When Mo substituting for W (Mo_W) in 2H-WSe2 is calculated with HSE06 hybrid DFT, the net spin moment (charge 0) is 0 μB.
Experiment gives MoO3 (orthorhombic alpha-MoO3, Pnma) a smallest direct gap of 3.2 eV (nanostructure, diffuse reflectance spectroscopy) and a band gap of 3.2 eV. When MoO3 in R3c is calculated with GW (G₀W₀@r2SCAN), the calculated least direct gap is 4.06 eV, the quasiparticle weight at valence top is 0.72, the quasiparticle weight at conduction bottom is 0.77, the calculated band gap with spin-orbit coupling is 3.87 eV and the calculated least direct gap with spin-orbit coupling is 4.01 eV.
We ran r2SCAN with HSE06 band edges on N substituting for O (N_O) in monoclinic K3Cd2SbO6 in No. 12 (4i site at (0.27, 0, 0.69), under the growth conditions most favorable for the defect) and found that its formation energy with Fermi level in mid gap is 3.30 eV.
We ran r2SCAN meta-GGA on cubic Y4Pd12Al in No. 229 and found that its colour CIELAB (L*) is 80, its colour CIELAB (a*) is -2, its colour CIELAB (b*) is 1 and its colour CIELAB (C*) is 2.
When orthorhombic Mn2ScO5 in No. 55 is calculated with HSE06 hybrid DFT, the sizes of the largest moments within atomic spheres (Mn) is 3.28 μB.
We ran r2SCAN meta-GGA on Ta5GaP2 in I4/mcm and found that its electrons per atom (filled shells, Ta 5d) is 4.1, its band centre from the Fermi level (filled shells, Ta 5d) is -3.13 eV, its electrons per atom (filled shells, Ga 4s) is 1.1, its band centre from the Fermi level (filled shells, Ga 4s) is -7.97 eV, its electrons per atom (filled shells, Ga 4p) is 2.6 and its band centre from the Fermi level (filled shells, Ga 4p) is -3.46 eV.
We ran r2SCAN+rVV10 on P63/mmc Cd(0001) on Fm-3m TiN(100) and found that its work of separation is 0.91 J/m², its shortest distance across is 2.69 Å and its contact potential is 1.05 eV.
We ran GGA-PBEsol on the monoclinic V3Co7 (100) surface in No. 12 (film thickness 6.2 Å) (remark: doubtful) and found that its net magnetic moment is 0.28 μB/atom.
We ran r2SCAN+U on rhombohedral BaNi3(CO3)4 in No. 155 and found that its distance to the next valence band of its spin is 0.25 eV.
When tetragonal Zr2IrGa2 in No. 127 is calculated with r2SCAN meta-GGA, the wavelength (dip in reflectance) is 580 nm and the reflectance (dip in reflectance) is 46 %.
When a sheet of monoclinic ordered Hf0.5Zr0.25Ti0.25Se2 in No. 3 (layer number N = 1) is calculated with HSE06+D3, the surface ionization energy is 5.94 eV.
We ran HSE06 hybrid DFT on orthorhombic K2MnS2 in No. 72 and found that its calculated band gap is 3.64 eV.
We ran HSE12s on monoclinic Li2BaSiSSe3 in No. 8 and found that its hole mass (harmonic mean over directions) is 0.706 m_e.
We ran r2SCAN meta-GGA on Na2Sc2Bi2O in I4/mmm and found that its resistivity times mean free path along worst axis is 449 ×10⁻¹⁶ Ω m².
We ran r2SCAN meta-GGA on hexagonal Sc3IrZn3Ge2 in No. 189 and found that its resistivity rise at 300 K is 0.36 % per K, its resistivity at 77 K is 8.8 μΩ cm, its resistivity of 8nm wire along best of three axes at 300 K is 78 μΩ cm, its current weighted mean free path at 300 K is 5.1 nm, its Drude lifetime at 300 K is 9.4 fs and its electronic thermal conductivity by Wiedemann Franz at 300 K is 14 W/(m K).
We ran r2SCAN meta-GGA on rhombohedral MnTaO3 in No. 148 and found that its largest atomic moment is 3.99 μB, its magnetisation is 0.80 T, its size of the spin polarisation at Fermi level is 100 % and its lead of parallel spins over the best other order is 44 meV per magnetic atom.